DFT (PBEsol) run on CoNi₃ (R3̄m, no. 166), +2.4% isotropic strain within the (0001) plane finished: volume = 10.8 Å3/atom
r2SCAN meta-GGA run on BaZnP₂O₇(100) surface (P1̄, no. 2), outermost layer O, subsurface O and BaZnO finished: outward shift δz of outer O atoms with respect to mid-slab = -0.16 Å
r2SCAN meta-GGA run on KGa(SeO₃)₂ (Pnma, no. 62), at T = 300 K finished: lattice thermal conductivity κL of an individual 100 nm crystallite along the a axis = 1.2 W/m·K, grain-interior phonon thermal conductivity parallel to b at 100 nm grain size = 3.0 W/m·K, intragrain lattice thermal conductivity along c for a grain size of 100 nm = 0.92 W/m·K
HSE06+SOC run on phenacite (Be₂SiO₄), hole carriers finished: absolute Seebeck coefficient S(T = 900 K) at doping level N = 1e+18 cm⁻³ = 828 μV K⁻¹, absolute Seebeck coefficient S(T = 900 K) at doping level N = 1e+19 cm⁻³ = 630 μV K⁻¹, absolute Seebeck coefficient S(T = 900 K) at doping level N = 1e+20 cm⁻³ = 431 μV K⁻¹, absolute Seebeck coefficient S(T = 900 K) at doping level N = 1e+21 cm⁻³ = 234 μV K⁻¹
r2SCAN meta-GGA run on CdZnS2 (Pna21), self-trapped hole (remark: no self-trapped carrier was found) finished: polaron binding energy = 0.00 eV
r2SCAN+rVV10 run on Fe₂Pd₆Au (Fmmm, no. 69), neutral Pd-site vacancy (next to 2 Au, 2 Fe and 8 Pd), cell size N_atoms = 27 finished: near-Fermi-level density of states (DOS, window half-width ≈ 0.4 eV) = 0.630 states/eV per atom, spin polarisation in the vicinity of the Fermi level = -52.80 %, cell spin magnetic moment = 25.48 μB, largest local spin magnetic moment μ_spin = 3.511 μB
HSE06 hybrid DFT run on Rb₃Mn₂I₂Cl₅ (I4/mmm, no. 139) finished: max. abs. magnetic moment per Mn atom (within atomic spheres) = 4.48 μB
r2SCAN meta-GGA run on calcite-type InBO3 (R-3c) finished: formation enthalpy = -2.29 eV/atom
r2SCAN meta-GGA run on Hf₄C₂O (C2/m, no. 12) finished: average imaginary part of the interband relative permittivity (800–2500 nm) = 20
r2SCAN+rVV10 run on tetragonal SrS₂(112) covered by hexagonal Zr(0001) finished: shortest nearest-neighbor distance across the interface = 2.50 Å, interface dipole potential = 1.77 eV
HSE06 hybrid DFT run on Sc₂Se₂S (C2/m, no. 12) finished: computed energy band gap = 1.53 eV
r2SCAN meta-GGA run on delta′-Ti₂N finished: formation enthalpy = -1.45 eV/atom [experimental value: Ti2N (P42/mnm): formation enthalpy = -397.4 kJ/mol (handbook value quoted as experimental)]
r2SCAN meta-GGA run on Ba₃SmIr₂O₉ (P6₃/mmc, no. 194) finished: plasma frequency ωp = 0.63 eV, √⟨v_F²⟩ = 0.97 ×10⁵ m/s, resistivity–mean free path product (ρλ) = 132 ×10⁻¹⁶ Ω m², smallest intraband plasma frequency = 0.61 eV, largest principal value of ωp = 0.67 eV, resistivity × MFP along the best axis = 123 ×10⁻¹⁶ Ω m²
HSE06 hybrid DFT run on Rb4HfO4 (P-1) finished: computed energy band gap = 4.09 eV
r2SCAN+D4 run on SrCdS₂O₈ (R3̄, no. 148), cell parameters taken from SrMgS₂O₈ finished: lowest Γ-point phonon frequency excluding acoustic modes (imaginary reported as negative) = 98.16 cm⁻¹, ε∞ (isotropic average) = 2.907, mean long-wavelength refractive index = 1.705, extraordinary minus ordinary refractive index = -0.012
vdW-DF3-opt2 run on marcasite-type FeSe2 (Pnnm) finished: net spin moment = 0.00 Bohr magnetons per atom
r2SCAN meta-GGA run on Ca₂YGa₈(100) surface (Immm, no. 71), outermost layer Ca₂YGa₈, subsurface Ca₂YGa₈ finished: isotropic surface stress f (tensile positive) = 2.0 N/m
r2SCAN+rVV10 run on Sn3Ge4Si (I-42m) finished: modulus of rigidity (G) = 42 GPa, E = 103 GPa
r2SCAN+rVV10 run on RbFeSe2 (C2/c) finished: ω_max = 308 cm⁻¹, mean vibrational frequency = 135 cm⁻¹, Debye temperature from the mean phonon frequency = 259 K, largest gap in the phonon spectrum = 18 cm⁻¹, zero-point energy correction = 25.1 meV atom⁻¹, cv at 298 K = 0.318 J/g·K
r2SCAN+rVV10 run on ordered Hg₀.₅Cd₀.₅Po (R3m, no. 160) finished: Im ε_inter at ħω = 0.5 eV = 5.6, Im ε_inter at ħω = 0.75 eV = 5.6, Im ε_inter at ħω = 1 eV = 6.4, Im ε_inter at ħω = 1.25 eV = 6.9, Im ε_inter at ħω = 1.5 eV = 8.7, Im ε_inter at ħω = 2 eV = 12
r2SCAN meta-GGA run on Lu2Co3Ru (P63/mmc) finished: mass density = 11.34 g/cm^3, formation energy ΔEcp relative to the most competing phases = 14 meV atom⁻¹, cohesive energy (E_coh) = 5.11 eV/atom, total DOS at the Fermi energy = 0.76 per eV per atom
r2SCAN+rVV10 with HSE06 band edges run on vertical In2Se3-tet/ZrS₃ heterostructure of monolayers finished: conduction-band edge of the top layer above that of the bottom layer = 0.607 eV
r2SCAN meta-GGA run on FeAs4 (C2/m) finished: modulus of rigidity (G) = 83.6 GPa, E = 200 GPa, Poisson's ratio (μ) = 0.20, mass density = 6.52 g/cm^3, bulk modulus B = 109 GPa, AU = 0.30
r2SCAN meta-GGA run on Sr(AsF6)F (P-1) finished: stiffness coefficient c45 = 0.8 GPa, stiffness coefficient c46 = 1.8 GPa, stiffness coefficient c56 = 4.3 GPa